First-principles data

Compound & Space group & System & measured & Functional & Result \\
\hline
Ni-Pt compound NiPt$_3$ & Imm2 & - & - & r2SCAN meta-GGA & 400–700 nm absorption cross section per volume of a sphere in water in the small-particle limit 14 μm²/μm³; 700–1350 nm absorption cross section per volume of a sphere in water in the small-particle limit 2.8 μm²/μm³ \\
(11$\bar{1}$)-oriented FNZr surface & P2$_1$/c & top layer F, then N, from the bulk band edges & - & r2SCAN meta-GGA & CBM depth below vacuum 3.03 eV \\
PtTe & R3m & - & - & HSE06 hybrid DFT & lowest ω$_{opt}$(Γ) (< 0 if imaginary) 78.11 cm-1 \\
La-Pt-Ag-Sn compound La$_2$Pt$_3$AgSn$_4$ & P$\bar{4}$m2 & - & - & r2SCAN meta-GGA & position of the reflectivity dip 430 nm; R at the reflectance dip 38 % \\
Y-Pd-Mg compound YPd$_2$Mg$_3$ & P6/mmm & on the lattice of YNi2Mg3 & - & HSE06 hybrid DFT & mean density of states in a window of roughly ±0.2 eV centred on E$_F$ 0.438 states/eV per atom \\
cadmium telluride CdTe & Pmmn & - & CdTe (F-43m): band gap 1.44 eV & DFT (PBEsol) & computed E$_g$^dir 0.705 eV \\
Sr3BiP & Pm-3m & - & - & r2SCAN+rVV10 & energy above the ground-state hull 116 meV per atom; cohesive energy 3.49 eV atom⁻¹; ρ$_{calc}$ 4.44 g/cm³; DFT+SOC formation energy -1.091 eV atom⁻¹ \\
bismuth cobalt manganese oxide Bi$_2$CoMnO$_6$ & C2/c & - & - & r2SCAN+U & E(trial's own order) − E(lowest order found, collinear or not) 0.0 meV per magnetic atom; frozen-geometry noncollinear (NCL) energy gain 0.0 meV per magnetic atom; energy gain of noncollinear order over the lowest collinear state 0.0 meV per magnetic atom; stabilisation energy of non-coplanar magnetic order with respect to the lowest-energy planar or collinear order 0.0 meV per magnetic atom; stabilization energy of the lowest collinear or noncollinear state relative to the ferromagnet 0.0 meV per magnetic atom; magnetisation μ₀M with spins free to rotate 0.59 T \\